DFT results

Calculations on a fluorine-for-oxygen substitution in ZrP₂O₇ (zirconium diphosphate) [Pnnm, no. 58] (Wyckoff site 8h, x = 0.2, y = 0.93, z = 0.27) with DD-RSH-CAM (remark: The perfect crystal gains by a distortion that a defect or a carrier set off in another calculation, so it is probably unstable at 0 K, and these numbers are for the undistorted form) yield a transition level (1-/1+) above E_v of 6.23 eV and a transition level (1-/1+) below E_c of 2.79 eV.
With GGA-PBEsol, we obtain for PbGe3Si [Imm2] a ΔE_f of 0.19 eV per atom.
With r²SCAN+U, we obtain for a (101̄4) slab of CrBO₃ (chromium(III) borate) [R3̄c, no. 167] (outermost layer O, subsurface CrBO, from the bulk band edges) a valence band maximum below the vacuum level of 6.91 eV.
With r²SCAN, we obtain for the complex formed by a barium-for-hafnium substitution and a nitrogen-for-oxygen substitution in baddeleyite-type hafnium dioxide (remark: the host may rearrange around Ba_Hf–N_O(+3)) a triple donor level (2+/3+) above E_v of 0.55 eV.
With r²SCAN+rVV10, we obtain for O (oxygen) [Fmmm, no. 69] a shortest O–O distance of 1.21 angstrom.
Calculations on a CuNi₂Hf(100) slab [I4/mmm, no. 139] (3.8-Å-thick slab) with HSE06 (remark: doubtful: it includes the strain energy of another functional's geometry) yield a surface formation energy of 2.14 J/m^2.
Calculations on GaSeF [C2/m, no. 12] with SevenNet-l3i5+D3(BJ) (machine-learned potential) (remark: without LO-TO splitting) yield a maximum zone-center phonon frequency (no LO-TO splitting) of 460 cm^-1.
Calculations on CaBeC₂O₆ [P4̄2₁m, no. 113] with r²SCAN yield a total magnetic moment per atom of 0.00 Bohr magnetons per atom.
Calculations on a neutral zinc self-interstitial in Zn₆S₅Se [Cm, no. 8] (36 atoms per supercell) with HSE06 yield a calculated largest gap near E_F of 1.295 eV and a calculated energy of the lowest unoccupied state relative to the highest occupied state of 1.284 eV.
Calculations on Bi₈Te₃ [R3̄m, no. 166] ((0001) biaxial strain, ε = -1.5%) with GFN1-xTB (tight binding) yield an elastic strain energy of 2.987 meV atom⁻¹ and an average in-plane stress (σ_xx + σ_yy)/2 (tensile > 0) of -0.985 GPa.
With r²SCAN + spin-orbit coupling, we obtain for holes in Ga5As3S3 [Pmm2] a maximum PF/τ at 300 K of 6.5 ×10¹⁰ W/(m K² s), a maximum PF/τ at 600 K of 12 ×10¹⁰ W/(m K² s) and a maximum PF/τ at 900 K of 17 ×10¹⁰ W/(m K² s).
With r²SCAN+U shifted to the HSE06 gap, we obtain for NiBa₂F₆ [I4/mmm, no. 139] a static index of refraction (electronic only) of 1.58, a high-frequency dielectric constant of 2.51, a refractive index n (λ = 589 nm) of 1.60, a birefringence in the long-wavelength limit of 0.006, a refractive-index anisotropy at 589 nm of 0.007 and an Abbe number of 78.
Calculations on LiRbTeBr₆ [P312, no. 149] with WC yield a cell volume per atom of 36.3 Å³ per atom.
With r²SCAN, we obtain for Ba2AgAu4Zn3 [P-4m2] a modulus of rigidity of 15.9 GPa, a tensile modulus of 44.0 GPa, a Poisson's coefficient ν of 0.39, a theoretical density of 9.80 g cm⁻³, a bulk modulus of 65.4 GPa and a universal anisotropy index (5G_V/G_R + K_V/K_R − 6) of 1.1.
With PET-MAD-S 1.6 (machine-learned potential), we obtain for Pt₁₀GaTiP₂ [I4/mmm, no. 139] (remark: without LO-TO splitting) a maximum zone-center phonon frequency (no LO-TO splitting) of 332 cm^-1.
With HSE06, we obtain for ZnBaSi [P6₃/mmc, no. 194] a softest optical mode frequency at q = 0 (negative if unstable) of 66.88 cm^-1.
Calculations on ZrO2 [C2/m] with optPBE-vdW yield a cell volume per atom of 15.2 Å³ per atom. Experiment gives ZrO2 (P21/c) a volume of 11.74 Å³/atom (diffraction).
With BLYP, we obtain for Tl₂Te (dithallium telluride) [C2/c, no. 15] (remark: it relaxed far from the starting structure) a ΔE_f of -0.38 eV per atom. Experiment gives Tl2Te (C2/c) a formation enthalpy of -80.3 kJ/mol (298 K).
With r²SCAN+rVV10, we obtain for Sr3In2As4 [C2/c] a modulus of rigidity of 25.6 GPa, a tensile modulus of 64.7 GPa, a Poisson's coefficient ν of 0.26, a theoretical density of 5.05 g cm⁻³, a bulk modulus of 44.7 GPa and a universal anisotropy index (5G_V/G_R + K_V/K_R − 6) of 0.61.
With r²SCAN+rVV10, we obtain for MgHoCsCl₆ [P312, no. 149] (remark: 4f levels left out) a hull distance of 39 meV atom⁻¹ and a theoretical density of 3.01 g cm⁻³.
With r²SCAN, we obtain for Ca2B5 [C2/c] (remark: metallic, and in good metals electrons carry most of the heat) a bulk/shear modulus ratio of 1.61, a longitudinal speed of sound of 8.48 km/s, a transverse elastic wave velocity v_t of 4.94 km/s, an average acoustic velocity of 5.48 km/s, a T_D of 691 K and a minimum lattice thermal conductivity of 1.8 W/m-K.
Calculations on Li₂Si₂O₅ (LS2) [P2/c, no. 13] with r²SCAN yield a calculated energy band gap of 5.92 eV.
With r²SCAN, we obtain for CrY₂N [R3̄m, no. 166] ((0001) biaxial strain, ε = -1.5%) a cell volume per atom of 20.0 Å³ per atom.
With r²SCAN, we obtain for MgVCo2 [P4/mmm] a Drude plasma energy ħΩ_p of 3.17 eV, an rms electron group velocity at E_F of 3.57 ×10⁵ m/s, a product of electrical resistivity ρ and carrier mean free path λ of 18.5 ×10⁻¹⁶ Ω m², a minimum plasma energy ħω_p of 1.50 eV, a highest plasma frequency ω_p in any direction of 3.74 eV and a ρλ product along the best axis of 13.5 ×10⁻¹⁶ Ω m².
With r²SCAN, we obtain for Sn₄Pd₃RhCa₂ [P4̄m2, no. 115] a real relative permittivity (n² − k²) at 633 nm of -11 and an imaginary part of the dielectric constant at a wavelength of 633 nm of 13.
Calculations on gamma-indium(II) selenide (shear strain of +1.12% between the [11̄00] and [112̄0] directions) with rVV10 (remark: without LO-TO splitting) yield a maximum zone-center phonon frequency (no LO-TO splitting) of 211 cm^-1. In the lab, unstrained InSe (gamma (layered), R3m) shows a highest zone-centre phonon of 227 cm⁻¹ (Raman).
With r²SCAN with HSE06 band edges, we obtain for interstitial H in K2LiGaF6 [Fm-3m] (in the growth that favours it most) a defect formation energy E^f for a mid-gap Fermi level of 1.48 eV.
With GGA-PBEsol, we obtain for Heusler Co₂MnGe (biaxially strained by +1.6% in the (001) plane, cell otherwise fixed) a R(589 nm) of 58.86 %, a refractive index n (λ = 589 nm) of 4.364, an extinction coefficient k at 589 nm of 3.695, a refractive index n (λ = 193 nm) of 2.143 and an extinction coefficient k at 193 nm of 1.982.
Calculations on Zn₄Ag₄Sr₃ [Immm, no. 71] with r²SCAN yield a daylight transmission at 10 nm thickness of 38 %, a hyperbolic bandwidth of 0.00 eV and a ⟨ε_2^inter⟩ (800–2500 nm) of 36.
With r²SCAN, we obtain for a palladium-for-iridium substitution in GaIrFeTi [F4̄3m, no. 216] (1 out of 8) (remark: doubtful) a substitutional energy of 0.96 eV.
With r²SCAN, we obtain for Al₃YLa₁₂ [P4/mmm, no. 123] an unscreened Drude plasma frequency ħω_p of 2.89 eV, a minimum unscreened ħω_p over polarizations of 2.62 eV, an energy of the lowest plasmon mode of 9.94 eV, a −Re(ε)/Im(ε) at a wavelength of 633 nm of 0.57, a solar-weighted absorptance of an optically thick sample of 31 % and a daylight transmission at 10 nm thickness of 19 %.
Calculations on Ba2YAlSe5 [P-1] with r²SCAN+rVV10 yield an effective electron mass along a direction 2° from [010] of 0.34 m0, an electron effective mass at 10° from the normal to the bc plane of 0.62 m0 and a m_e* at 9° from the ab-plane normal of 1.2 m0.